Computed values

When mercuric molybdate (#15) (+2.4% biaxial strain in the (100) plane) is calculated with r²SCAN+SOC, the volume is 14.2 Å^3/atom. In experiments on unstrained HgMoO4 (C2/c), the volume is 13.58 Å³/atom (diffraction). When La8Mg (#139) is calculated with r2SCAN, the elastic stiffness constant C11 is 47.6 GPa, the elastic stiffness constant C12 is 12.5 GPa, the elastic stiffness constant C13 is 17.5 GPa, the elastic stiffness constant C33 is 36.4 GPa, the elastic stiffness constant C44 is 19.3 GPa and the elastic stiffness constant C66 is 3.1 GPa. We ran r2SCAN on TiWC2 (#194) (partner: Ni(001)) and found that its W_adh with Ni(001) (DFT, r²SCAN) is 3.64 J/m^2. We ran r2SCAN on Li2AgPb (#216) and found that its plasma frequency ω_p is 6.4 eV, its v_F,rms is 1.06 ×10⁶ m/s, its density of states at the Fermi level for both spins is 0.26 per eV per atom, its dimensionless electron–phonon coupling (EPC) strength λ is 0.47, its transport electron-phonon coupling constant is 0.44 and its phonon energy at which the cumulative transport electron-phonon coupling reaches half its total is 8.3 meV. When Ca3Mg3Zn2 (#189) is calculated with r2SCAN, the width of the hyperbolic region is 0.00 eV and the absorptive part ε_2 of the interband dielectric function averaged from 800 to 2500 nm is 33. We ran r²SCAN+rVV10 with HSE06 band edges on antisite indium on the calcium sublattice (In_Ca) in Ca3In2As4 (#58) (site 2a at 0 0 0) and found that its unpaired electron count at charge +1 is 0.00, its unpaired electron count at charge 0 is 1 and its unpaired electron count at charge -1 is 0.00. We ran HSE06 on TiMo2Pt (#216) (remark: doubtful: it includes the strain energy of another functional's geometry) and found that its enthalpy of formation is -0.21 eV atom⁻¹. When Ta5Ga2Sn (#69) is calculated with r2SCAN, the enthalpy of formation is -0.24 eV atom⁻¹. We ran r²SCAN+rVV10 on copper(II) fluorosulfate (#2) and found that its minimum S–O interatomic distance is 1.43 angstrom, its minimum S–F interatomic distance is 1.56 angstrom and its minimum Cu–O interatomic distance is 1.96 angstrom. When La2ScCrS6 (P21/c) is calculated with r2SCAN, the average Bader charge of La is 1.96 e, the average Bader charge of Sc is 1.85 e, the average Bader charge of Cr is 1.44 e and the average Bader charge of S is -1.20 e. When BaGeSi (Pmmm) is calculated with r2SCAN, the occupation n_3p per Si atom is 3.1 and the band center ε_3p − E_F of occupied Si states is -3.37 eV. We ran r2SCAN on Ag6AuIn (#123) and found that its average Bader charge of Ag is -0.01 e, its average Bader charge of Au is -0.38 e and its average Bader charge of In is 0.46 e. When ThMg15 (#187) is calculated with r2SCAN, the bulk modulus B is 40 GPa. When LaMnCuSi2 (#119) is calculated with r2SCAN, the main component V_zz of the EFG tensor at Si is -2.93 ×10²¹ V/m² and the EFG asymmetry parameter η at the Si site is 0.89. When Ag2TeO5 (Cc) (at 300 K) is calculated with r2SCAN, the a-axis κ_ph within one 100 nm crystallite is 1.4 W/(m·K), the intragranular κ_lat along the b axis (grain size 100 nm) is 1.1 W/(m·K) and the κ_L along c in a single 100 nm grain is 1.4 W/(m·K). When Rb6AlSb3 (#11) is calculated with r²SCAN+rVV10, the ratio of bulk modulus to shear modulus is 1.88, the longitudinal wave velocity is 2.67 km/s, the shear sound velocity is 1.49 km/s, the average sound velocity is 1.66 km/s, the T_Debye is 145 K and the lower limit of lattice thermal conductivity is 0.27 W/(m·K). We ran r²SCAN+rVV10 on Sr2NiGa (#160) and found that its main component V_zz of the EFG tensor at Ni is 2.73 ×10²¹ V/m², its EFG asymmetry parameter η at the Ni site is 0.00, its Ni quadrupolar coupling constant C_Q (absolute value) is 10.7 MHz, its highest Ni NQR frequency is 5.36 MHz, its main component V_zz of the EFG tensor at Ga is 7.13 ×10²¹ V/m² and its EFG asymmetry parameter η at the Ga site is 0.00. We ran r2SCAN on YMg5In6 (Immm) and found that its main component V_zz of the EFG tensor at Y is 1.04 ×10²¹ V/m² and its EFG asymmetry parameter η at the Y site is 0.99. When orthorhombic perovskite sodium magnesium hydride is calculated with HSE06, the computed VBM–CBM gap is 4.53 eV. When Sr11Ca3 (#71) is calculated with r2SCAN, the N_4d(E_F) of Sr in states/(eV·Sr atom) is 0.76 and the N_3d(E_F) of Ca in states/(eV·Ca atom) is 0.46. We ran r²SCANh on Ba3HfTa4O15 (Pc) and found that its enthalpy of formation is -3.38 eV atom⁻¹. When Fe5ZnB2 (#140) is calculated with r2SCAN, the volume is 10.1 Å^3/atom. When Cs2KTiF6 (#71) is calculated with r²SCAN+U shifted to the HSE06 gap, the index of refraction along a at a wavelength of 589 nm is 1.52, the refractive index along the b axis at 589 nm is 1.52 and the real part of the refractive index for E ∥ c at 589 nm is 1.51. When ZrRhGa2 (Cmcm) is calculated with r2SCAN, the volume is 16.4 Å^3/atom. We ran r2SCAN on Ba2AgIn3Sn4 (#115) and found that its volume is 30.4 Å^3/atom. We ran r2SCAN on Sr2PtO4 (Pbam) and found that its energy above hull (E_hull) is 59 meV/atom, its atomisation energy per atom is 5.01 eV atom⁻¹, its crystal density is 7.22 g/cm³ and its ΔE_f with SOC is -2.080 eV atom⁻¹. When C12H9F6N4P (P21) is calculated with r²SCAN+rVV10, the enthalpy of formation is -0.59 eV atom⁻¹. We ran r²SCAN shifted to the HSE06 gap on BaCuScSeS2 (#63) and found that its computed onset energy in excess of the band gap E_g is 0.76 eV, its E_onset (direct absorption, α = 10/μm) is 3.06 eV, its optical absorption coefficient for vertical transitions at a wavelength of 589 nm is 0.58 per μm and its ideal solar cell efficiency η (thickness L = 0.5 μm, direct absorption) is 13.9 %. We ran HSE06 on Pb2EuI6 (R-3m) and found that its computed VBM–CBM gap is 2.21 eV. We ran r2SCAN on Sc5Cu2Al4 (#55) and found that its net spin moment is 0.00 μB per atom. When an aluminum self-interstitial (Al_i) in rhombohedral aluminium carbide is calculated with r²SCAN with HSE06 band edges (remark: further charges may be stable), the emission FWHM at 300 K for electron capture in charge state +3 is 0.40 eV. We ran r²SCAN+rVV10 on BiInSe3 (Cmc21) (remark: without LO-TO splitting) and found that its maximum zone-center phonon frequency (no LO-TO splitting) is 203 cm-1.